Calculated properties

| Crystal | Space group | Case | observed | Theory | Result |
|---|---|---|---|---|---|
| MoVTi₃ | No. 11 | - | - | r²SCAN | electric field gradient Vzz at V 0.98 ×10²¹ V/m²; electric field gradient asymmetry η at the vanadium nucleus 0.67; V quadrupolar coupling constant CQ (absolute value) 1.23 MHz; position of the highest-frequency peak in the vanadium NQR spectrum 0.251 MHz; electric field gradient Vzz at Mo 1.06 ×10²¹ V/m²; electric field gradient asymmetry η at the molybdenum nucleus 0.41 |
| GaPtZr | No. 190 | - | - | PBEsol + SOC | high-energy cut-off of the phonon spectrum 30 meV |
| MnCdLiCl₆ | No. 102 | - | - | r²SCAN+U | NN Mn–Cl separation 2.32 Å; NN Li–Cl separation 2.44 Å; NN Cd–Cl separation 2.52 Å |
| AlZnSbTe | No. 160 | - | - | r²SCAN | heat of formation -0.41 eV/atom |
| WAlBa₂O₆ | No. 139 | - | - | r²SCAN+U | hole effective mass in the ab plane 2.4 m_e; mh* along c 11 m_e |
| Zn₂IrMgSr | No. 123 | - | - | r²SCAN | DOS(EF) 0.37 per eV per atom |
| Ti₃AlRbO₈ | No. 8 | - | - | r²SCAN | energy above the hull (EAH) 21 meV per atom; energy of cohesion 6.35 eV/atom; density 4.28 g/cm^3 |
| LaMnAs2 | I4/mmm | - | - | r²SCAN + SOC | magnetocrystalline anisotropy constant 0.60 MJ/m³; magnetocrystalline anisotropy energy 0.34 meV per magnetic atom |
| IrCoV₆ | No. 200 | - | - | r²SCAN | nearest-neighbour V–V distance 2.31 Å; NN V–Co separation 2.62 Å; NN V–Ir separation 2.63 Å |
| FeO | C2/c | - | FeO (wustite, Fm-3m): linear thermal expansion coefficient 12 10⁻⁶/K (296 K) | r²SCAN+U | αV/3 at 100 K 5.0 ×10⁻⁶ K⁻¹; αV/3 at 200 K 9.4 ×10⁻⁶ K⁻¹; αV/3 at 300 K 11.0 ×10⁻⁶ K⁻¹; αV/3 at 400 K 11.8 ×10⁻⁶ K⁻¹; αV/3 at 500 K 12.2 ×10⁻⁶ K⁻¹; αV/3 at 700 K 12.5 ×10⁻⁶ K⁻¹ |
| Bi3AsTe6 | R3m | - | - | HSE06 + SOC | electron effective mass along the lightest direction 0.090 m_e; me* (heaviest direction) 2.2 m_e; density-of-states mass of conduction electrons 0.27 m_e; effective conduction band density of states (300 K) 3.5e+18 cm^-3; hole effective mass mh* 0.18 m_e; hole effective mass along the lightest direction 0.15 m_e |
| defect chalcopyrite zinc aluminum telluride | - | Te_Zn | - | DD-RSH-CAM | ε(-2/-1) − Ev 1.69 eV; Ec − ε(-2/-1) 1.01 eV |
| sodium zinc arsenate | No. 82 | - | - | MGGAC | computed minimum vertical band gap 4.261 eV |
| tin monoxide | No. 64 | at 6 GPa | SnO (P4/nmm) at ambient pressure: volume 17.46 Å³/atom (diffraction) | r²SCAN+D3(BJ) | atomic volume 15.4 Å³ per atom |
| ZnAu₁₄Mn | No. 38 | - | - | r²SCAN | heat of formation -0.06 eV/atom |
| InCuY | No. 194 | - | - | r²SCAN | atomic volume 21.6 Å³ per atom |